DFT results

Q: What does rev-vdW-DF2 give for PbSc2Br4Cl4 (C2/m)?
A: The volume is 29.7 Å³/atom.

Q: What does DFT (PBEsol) give for CaMg2As2 (P-3m1) (at 4 GPa)?
A: The static relative permittivity is 14.4.

Task: estimate the DFT (r2SCAN) result for C15 LaMg<sub>2</sub> (Fd-3m).
Answer: D(E) averaged from about 0.2 eV below to about 0.2 eV above E<sub>F</sub> 0.787 states/eV per atom, VRH shear modulus G 21.52 GPa, E<sub>Hill</sub> 54.13 GPa, elastic constant C<sub>11</sub> 61.23 GPa, elastic constant C<sub>12</sub> 25.17 GPa and elastic constant C<sub>44</sub> 24.23 GPa

Task: estimate the r²SCAN+U result for NiIrF<sub>7</sub> (Imma).
Answer: density 4.89 g/cm³ and E<sub>hull</sub> (compound itself excluded from the hull) 12 meV per atom

Task: estimate the RPBE result for the (100) facet of NiAsP (P2<sub>1</sub>/c).
Answer: RPBE-calculated adsorption energy E<sub>ads</sub> for CH<sub>3</sub> 0.73 eV, C adsorption energy (RPBE) 3.08 eV and RPBE adsorption energy difference ΔE_C − ΔE_CH<sub>3</sub> 2.35 eV

Q: What does r²SCAN+D4 give for CdI2-type RhTe<sub>2</sub>?
A: The formation enthalpy is -0.44 eV/atom.

Q: What does DFT (r2SCAN) give for H<sub>2</sub>B<sub>2</sub>P<sub>2</sub>O<sub>7</sub> (P2<sub>1</sub>2<sub>1</sub>2)?
A: The volume is 10.7 Å³/atom.

Task: estimate the DFT (r2SCAN) result for TaCo<sub>5</sub> (F-43m).
Answer: density 11.05 g/cm³, E<sub>coh</sub> per atom 5.28 eV/atom and total DOS at the Fermi energy 0.998 per eV per atom

Task: estimate the r²SCAN+rVV10 result for Cs<sub>2</sub>CuHg<sub>2</sub>O<sub>4</sub> (C2/c).
Answer: density 7.09 g/cm³, E<sub>hull</sub> (compound itself excluded from the hull) 60 meV per atom and E<sub>coh</sub> per atom 2.96 eV/atom

Task: estimate the DFT (PBEsol) result for AlB2-type TiB<sub>2</sub>.
Answer: volume 8.4 Å³/atom
When it is measured, the volume is 8.55 Å³/atom (diffraction).

Q: What does r²SCAN+rVV10 give for RbPdAuS2 (C2/m)?
A: The formation enthalpy is -0.72 eV/atom.

Task: estimate the DFT (r2SCAN) result for alpha-LiGaO<sub>2</sub> (R-3m).
Answer: shear modulus G 88 GPa and Young's modulus E 218 GPa

Task: estimate the DFT (r2SCAN) result for BaGe<sub>2</sub>S<sub>5</sub> (Fd-3m).
Answer: density 3.44 g/cm³ and E<sub>coh</sub> per atom 4.07 eV/atom
Experiment gives it a density of 3.55 g/cm³ (cubic, calculated from X-ray cell).

Task: estimate the DFT (r2SCAN) result for HoRh<sub>2</sub>H<sub>2</sub> (P6/mmm).
Answer: volume 12.0 Å³/atom

Q: What does DFT (r2SCAN) give for Mg2PdB2 (P-6m2)?
A: The ω<sub>log</sub> (r2SCAN) is 40.6 meV, the clean-limit London penetration depth (r2SCAN) is 42 nm, the coherence length ξ of the defect-free superconductor calculated with the r2SCAN functional is 345 nm, the Fermi-surface variation of the superconducting energy gap Δ calculated with r2SCAN is 364 % and the electron–phonon coupling constant times mean square phonon energy in r2SCAN is 1655 meV².

Q: What does DFT (PBE) give for KPS<sub>3</sub> (C2/m)?
A: The lowest zone-centre optic mode frequency (negative when imaginary) is 48.54 cm⁻¹.